Formula & Space group & Case & Theory & Remark & Result & measured \\
\hline
Cu2ZnSiSe4 & Pmn21 & Zn on Cu's site & r2SCAN with HSE06 band edges & - & transition level above valence band (+1/0) 1.66 eV; transition level below conduction band (+1/0) 0.02 eV & - \\
non-crystalline Ge38S43Sb19 & - & - & r2SCAN+rVV10 & a learned potential made the glass & harmonic heat capacity (100 K) 0.236 J/(g K); harmonic heat capacity (150 K) 0.295 J/(g K); harmonic heat capacity (200 K) 0.328 J/(g K); harmonic heat capacity (250 K) 0.346 J/(g K); harmonic heat capacity (300 K) 0.357 J/(g K); harmonic heat capacity (400 K) 0.369 J/(g K) & - \\
InGa5As4 & R3m & electrons & HSE06 with spin–orbit coupling & - & highest power factor over relaxation time (900 K) 0.64 ×10¹⁰ W/(m K² s) & - \\
MgBeSi2As4 & I-4 & - & r2SCAN with spin–orbit coupling & - & undoped Seebeck coefficient with scattering by density of states (900 K) -493 μV/K & - \\
VMn2CoIr2Ga2 & P-4m2 & - & r2SCAN with spin–orbit coupling & - & spin magnetisation 0.54 T & - \\
Ni4PdSe8 & C2/m & - & DFT-r2SCAN & - & absorption of a small sphere in water (400 to 700 nm) 24 μm²/μm³; absorption of a small sphere in water (700 to 1350 nm) 5.0 μm²/μm³ & - \\
KPbMgCl6 & P-31c & - & r2SCAN+rVV10 & - & volume 29 Å³/atom & - \\
L10 NiFe & - & +2.25% uniaxial strain parallel to [110] & DFT (LDA) & - & lowest optical phonon at the zone centre (negative if imaginary) 204.7 cm⁻¹ & - \\
SnSe3 & P21/m & - & DFT-HSE06 & doubtful: it includes the strain energy of another functional's geometry & formation energy -0.1 eV/atom & - \\
SrRuN3 & P2/m & T = 300 K & DFT-r2SCAN & metallic, and in good metals electrons carry most of the heat; the lattice part leaves out scattering by electrons, so may be too high & lattice thermal conductivity within one 100 nm grain (a) 3.2 W/(m K); lattice thermal conductivity within one 100 nm grain (b) 1.7 W/(m K); lattice thermal conductivity within one 100 nm grain (c) 2.9 W/(m K) & - \\
TaVW2 & F-43m & - & DFT-r2SCAN & - & interband ε2 (0.5 eV) 42; interband ε2 (0.75 eV) 18; interband ε2 (1 eV) 19; interband ε2 (1.25 eV) 22; interband ε2 (1.5 eV) 25; interband ε2 (2 eV) 21 & - \\
Y8PtZn2 & C2/m & - & DFT-r2SCAN & - & magnetisation 0.021 T; spin polarisation at Fermi level 6 % & - \\
ScCuAl2 & Cmcm & - & DFT-r2SCAN & - & unscreened plasma energy of free electrons 3.31 eV; least unscreened plasma energy over polarisations 2.85 eV; lowest plasmon 15.07 eV; plasmonic quality −ε1/ε2 at 633 nm 0.04; sunlight absorbed by an opaque piece 42 %; daylight through a 10 nm film 20 % & - \\
BiGa2OF7 & Imm2 & electrons & r2SCAN with spin–orbit coupling & - & highest power factor over relaxation time (300 K) 14 ×10¹⁰ W/(m K² s); highest power factor over relaxation time (600 K) 28 ×10¹⁰ W/(m K² s); highest power factor over relaxation time (900 K) 32 ×10¹⁰ W/(m K² s) & - \\
Al3As2Sb & Imm2 & - & N12 & - & lowest optical phonon at the zone centre (negative if imaginary) 74.95 cm⁻¹ & - \\
Pb7SnTe8 & Fm-3m & - & DFT-HSE06 & - & theoretical band gap with spin-orbit coupling 0.00 eV & - \\
CsMnAs & P4/nmm & - & r2SCAN+rVV10 & - & distance to the next valence band of its spin 0.00 eV & - \\
non-crystalline Sb23Se11Te66 & - & - & r2SCAN+rVV10 & a learned potential made the glass & density 5.822 g/cm³; Young's modulus 21.783 GPa; mean coordination 2.543; mean bond length 2.855 Å; formation energy 0.016 eV/atom & - \\
Y8GeSb3Te4 & R-3m & - & r2SCAN+rVV10 & - & formation energy -1.5 eV/atom & - \\
Mn2Co3Al & Cmmm & +2.25% biaxial strain in the (100) plane, other dimensions held & DFT-r2SCAN & without LO-TO splitting & highest zone-center phonon frequency 358 cm-1 & - \\
Ni5Cu6 & C2/m & - & DFT-PBEsol & - & lattice constant a 12.66 Å; lattice constant b 3.506 Å; lattice constant c 5.561 Å; density 9.418 g/cm³; mean distance to the nearest neighbour 2.457 Å; β of the conventional cell 105.5 ° & - \\
In2AlSb3 & I4/mmm & -3% uniaxial strain parallel to [110] & MACE-MPA-0 (machine-learned potential) & - & energy relative to the unstrained cell 8.656 meV/atom; uniaxial stress, positive in tension -3.583 GPa & - \\
non-crystalline Hf0.74Si0.19Al0.07OxNy (N/(N+O) = 0.48) & - & - & r2SCAN+rVV10 & a learned potential made the glass; this method failed its lab check; its conductivities tend to be low & Allen-Feldman thermal conductivity at 300 K 0.728 W/(m K); thermal diffusivity at 300 K 0.310 mm²/s & - \\
Ta5S8 & C2/m & freestanding sheet, 1L & rev-vdW-DF2 & - & cleavage energy 0.4 J/m2 & - \\
ScAs3S6 & P21/m & - & r2SCAN+rVV10 & - & electron density of states mass 1.0 m_e; effective density of conduction states at 300 K 2.6e+19 per cm³; distance to the next conduction band 0.05 eV; hole mass 1.3 m_e; hole density of states mass 1.9 m_e; effective density of valence states at 300 K 6.6e+19 per cm³ & - \\
C14 YMg2 & P63/mmc & - & DFT-r2SCAN & - & bulk modulus 45 GPa & - \\
sodium gadolinium sulfide (NaGdS2) & R-3m & - & DFT-r2SCAN & - & net magnetic moment 0.0 μB/atom & saturation moment per atom 1.8 μB (powder, 0.5 K, SQUID magnetometry) \\
SrLaGe2 & Pmc21 & - & DFT-r2SCAN & - & states at the Fermi level per eV per atom of its element (Sr 4d) 0.50; states at the Fermi level per eV per atom of its element (La 5d) 0.78; states at the Fermi level per eV per atom of its element (La 4f) 0.093; states at the Fermi level per eV per atom of its element (Ge 4s) 0.038; states at the Fermi level per eV per atom of its element (Ge 4p) 0.21 & - \\
ML PdSe2 in contact with Re(0001) & - & - & r2SCAN+rVV10 with HSE06 band edges & the sheet didn't stay whole; this method failed a lab check: a barrier's change between two contacts, against spectra & electron barrier 1.306 eV; hole barrier 0.939 eV & - \\
LiZnAlF6 & P-31c & - & DFT-r2SCAN & - & nearest neighbours (Al–F) 1.81 Å; nearest neighbours (Zn–F) 2.03 Å; nearest neighbours (Li–F) 2.12 Å & - \\
BaSrAgAu & F-43m & - & DFT-r2SCAN & - & reflectance (450 nm) 45 %; reflectance (550 nm) 31 %; reflectance (633 nm) 34 %; reflectance (650 nm) 37 % & - \\
(100) ZrSnO4 surface & I-4m2 & d_slab = 5.9 Å & DFT-PBEsol & - & surface electron affinity 3.9 eV & - \\